First-principles data

Crystal, Symmetry, Case, Theory, Remark, Result, experimental value
I4/mmm Sr4P2O(101) on R-3m Ca2PI(0001), -, -, r2SCAN+rVV10, -, work of separation 0.24 J/m²; shortest distance across 3.45 Å; interface dipole -0.56 eV, -
2H-Au, -, -, DFT (r2SCAN), -, density 18.58 g/cm³; mean distance to the nearest neighbour 2.888 Å; lattice constant a 2.888 Å; lattice constant c 4.875 Å; shortest distance from Au to another atom 2.888 Å, "a = 2.9, c = 4.88 Å (diffraction); Au (Fm-3m): density 19.3 g/cm³ (pure)"
HgCdS2, P-4m2, at 300 K, r2SCAN+rVV10, -, lattice thermal conductivity within one 100 nm grain (a) 1.1 W/(m K); lattice thermal conductivity within one 100 nm grain (b) 1.1 W/(m K); lattice thermal conductivity within one 100 nm grain (c) 0.62 W/(m K), -
glassy In₀.₁₄₂₉Ga₀.₁₄₂₉Zn₀.₁₄₂₉O₀.₅₇₁₄, -, "Si replacing O (Si(O)), site average", hybrid DFT (HSE06), this method failed its lab check; a learned potential made the glass; only 2 of 6 sites gave a value, transition level above valence band (+1/0) 2.74 eV, -
Ni2 Pd1 Pt1 Te6, #146, -, hybrid DFT (HSE06), -, sizes of the largest moments within atomic spheres (Ni) 1.08 μB, -
As1 K1 Te2, #160, -, PBEsol+D3(BJ), -, computed band gap 0.8 eV, -
Co1 Ga1 Y3, #12, -, DFT (r2SCAN), -, largest spin moment within a sphere 1.14 μB, -
Al1 Mn1 Zr2, #123, -, DFT (r2SCAN), -, formation energy -0.3 eV per atom, -
Cr3Pd2, Fmmm, -, PBEsol+DMFT, -, largest lasting moment of a d shell in the paramagnet 0.542 μB; largest instantaneous moment of a d shell 2.146 μB; mass enhancement of the quasiparticles 1.420, -
Bi6 Mg1 O16 S2, #5, "(100) face, O termination above O, from the bulk band edges", DFT (r2SCAN), -, surface ionization energy 6.0 eV, -
K4 O12 Pa1 Ta3, #229, -, DFT (r2SCAN), -, field gradient's asymmetry (Ta) 0.00; quadrupole coupling size (Ta) 2013 MHz; highest NQR line (Ta) 431 MHz, -
P1 V3, #82, -, DFT-PBEsol, -, bulk modulus 220 GPa, -